Calculated properties

Task: estimate the r2SCAN with HSE06 band edges result for the point defect Biᵢ in tetragonal scheelite BiVO₄ (in the growth that favours it most).
Answer: defect formation energy E^f for a mid-gap Fermi level 2.08 eV

Task: estimate the DFT (r2SCAN) result for Pd₉AuAl₂ (P4/mmm).
Answer: stiffness coefficient c11 207 GPa, stiffness coefficient c12 164 GPa, stiffness coefficient c13 168 GPa, stiffness coefficient c33 210 GPa, stiffness coefficient c44 72.7 GPa and stiffness coefficient c66 75.5 GPa

Q: What does DD-RSH-CAM give for the point defect In_{Cd} in MgCd₃Se₄ (P4̄3m)?
A: The (0/+) thermodynamic transition level above the valence band edge is 2.61 eV and the (0/+) thermodynamic transition level below the conduction band edge is 0.03 eV.

Q: What does DFT (r2SCAN) give for La₂PtIn₃ (P6₃/mmc)?
A: The ε_2 at 3 eV excluding the intraband (Drude) term is 11 and the ε_2 at 5 eV excluding the intraband (Drude) term is 8.6.

Q: What does r2SCAN+rVV10 give for P41212 Ti5Si4(001) on I4/mmm Ca4As2O(001) (remark: this method failed a lab check: work of separation)?
A: The W_sep is 1.83 J/m^2.

Q: What does r2SCAN+rVV10 give for Cs2PaI8 (C2/m)?
A: The μ_0M_s is 0.002 T and the spin polarization at the Fermi level is 69 %.

Task: estimate the DFT (r2SCAN) result for MgAg₂Al (P4/mmm).
Answer: V_zz at the Mg nucleus 0.29 ×10²¹ V/m², η_Q(Mg) 0.00, Mg quadrupolar coupling constant C_Q (absolute value) 1.39 MHz, highest Mg NQR frequency 0.417 MHz, V_zz at the Ag nucleus -0.04 ×10²¹ V/m² and V_zz at the Al nucleus -0.43 ×10²¹ V/m²

Task: estimate the DFT (r2SCAN) result for a disordered solid solution of Co₂MnSi₀.₂₅Sn₀.₇₅ (Fm3̄m).
Answer: mixing energy 18.9 meV/atom, enthalpic interaction parameter 0.404 eV per shared site, net spin magnetization 1.27 μB per atom, ρ 8.87 g/cm^3 and relative excess volume V^E/V_Vegard 0.1 %

Q: What does r2SCAN+rVV10 give for C₂₀H₂₄CoN₁₄O₄ (P1̄)?
A: The m_e* (DOS) is 9.2 m₀, the effective density of states at the conduction band edge at 300 K is 7.1e+20 cm⁻³, the energy difference from the first conduction band to the next with the same spin is 0.96 eV, the ΔE from CBM to opposite-spin CBM is 0.99 eV, the density-of-states mass m_d* for holes is 12 m₀ and the effective DOS N_v (T = 300 K) is 1e+21 cm⁻³.

Task: estimate the r2SCAN with HSE06 band edges result for the point defect Zr_{Y} in Sr₆YAl(BO₃)₆ (R3̄).
Answer: 300 K emission peak width (FWHM) for capture of a VBM hole by the 0 charge state 0.81 eV

Task: estimate the G0W0 from PBE result for Ba5(BO3)3F (Pnma) (on the r2SCAN structure).
Answer: computed minimum vertical gap between the valence and conduction bands 6.39 eV
In experiments on Ba5(BO3)3F (Pnma), the optical gap is 5.3 eV (orthorhombic, Sr5(BO3)3F type, single crystal, 300 K, optical absorption).

Q: What does r2SCAN with HSE06 band edges give for the point defect Cl_{S} in Al₂S₃ (I4₁/amd) (site 16h at 0 0.01 0.08)?
A: The (0/+) thermodynamic transition level above the valence band edge is 2.54 eV and the (0/+) thermodynamic transition level below the conduction band edge is 0.05 eV.

Task: estimate the r2SCAN+U result for CdV₂(P₂O₇)₂ (P1̄).
Answer: incompressibility 85 GPa

Q: What does r2SCAN+rVV10 give for the (001) surface of Ge8Se7S (P-1) (ending in 4 Ge over Se3S, from the bulk band edges)?
A: The surface ionisation energy is 4.88 eV.

Task: estimate the r2SCAN+rVV10 result for SrSn3Te4 (P4/mmm).
Answer: m_e* (DOS) 0.40 m₀, effective density of states at the conduction band edge at 300 K 6.4e+18 cm⁻³, CB1–CB2 separation 0.00 eV, m_h 0.062 m₀, density-of-states mass m_d* for holes 0.092 m₀ and effective DOS N_v (T = 300 K) 7e+17 cm⁻³

Task: estimate the r2SCAN with spin–orbit coupling result for Zr₂CoRu (P4/mmm).
Answer: μ_orb of Co (spins ∥ c) 0.052 μB, μ_orb of Ru (spins ∥ c) -0.001 μB, local orbital moment on Co for spin quantisation along the a axis 0.050 μB and local orbital moment on Ru for spin quantisation along the a axis 0.004 μB